| Compound | Symmetry | System | Theory | Atomic volume [Å3/atom] | measured |
|---|---|---|---|---|---|
| zinc-blende gallium nitride | F-43m | - | PET-MAD-S 1.6+D3(BJ) (machine-learned potential) | 11.3 | GaN (P63mc): volume = 11.52 Å³/atom (diffraction) |
| monoclinic InGa3As4 | Pm | - | PBEsol | 24.0 | - |
| cubic Ag3VTe4 | P-43m | - | PBEsol | 30.8 | - |
| tetragonal Tl4UTe5 | I4/m | - | r2SCAN+rVV10 | 34.4 | - |
| monoclinic Cs2TlGaSe6 | Cm | - | HSE06 | 35.9 | - |
| tetragonal Sr2Mg | I4/mmm | - | r²SCAN | 43.5 | - |
| rhombohedral Lu6UO12 | - | - | HSE06 | 13.4 | - |
| Zr2Ni2GaSb | I-42d | - | r2SCAN+rVV10 | 17.8 | - |
| orthorhombic ZrAgSn | Pnma | - | r²SCAN | 20.8 | - |
| VAu | P4/mmm | +1.5% uniaxial strain along [001] | SevenNet-l3i5 (machine-learned potential) | 15.8 | - |
| orthorhombic chromium dioxide (CrO2) | Pnma | - | r2SCAN+U | 10.4 | CrO2 (P42/mnm): volume = 9.50 Å³/atom (diffraction) |
| Y11Mn12C18 | I-43m | - | r²SCAN | 13.1 | - |